Reported measurements

[experimental] NaZnMoHO5 (Pnma, 36 atoms per cell, diffraction): volume of the conventional unit cell = 448.4 Å³
[experimental] HfMn (Ti2Ni type, Fd-3m, Z = 48): volume of the conventional unit cell = 1648 Å³
[experimental] CdS (wurtzite, P63mc, 4 atoms per cell, from (10-10) surface unit mesh, LEED intensity analysis): volume of the conventional unit cell = 99.94 Å³
[experimental] Mg3B2O6 (Pnnm, 22 atoms per cell, diffraction): volume of the conventional unit cell = 204.3 Å³
[experimental] ScSb (NaCl type, Fm-3m, 8 atoms per cell): volume of the conventional unit cell = 200.4 Å³
[experimental] EuPd2 (Fd-3m, 24 atoms per cell): volume of the conventional unit cell = 467.8 Å³
[experimental] Zr5Al3 (W5Si3 type, I4/mcm, Z = 4): volume of the conventional unit cell = 658.7 Å³
[experimental] Ti4Fe2O (Fd-3m, Z = 16, diffraction): volume of the conventional unit cell = 1436 Å³
[experimental] EuPdIn (Pnma, Z = 4, single crystal, single-crystal X-ray diffraction): volume of the conventional unit cell = 285.6 Å³
[experimental] Cs2(AuBr2)(AuI4) (tetragonal distorted perovskite, I4/mmm, Z = 2, powder X-ray diffraction): volume of the conventional unit cell = 785.7 Å³
[experimental] CoC5O3N5H5 (P-1, Z = 2, 294 K, diffraction): volume of the conventional unit cell = 378.9 Å³
[experimental] Ba2MnNiClF7 (P21/m, 24 atoms per cell, diffraction): volume of the conventional unit cell = 388.4 Å³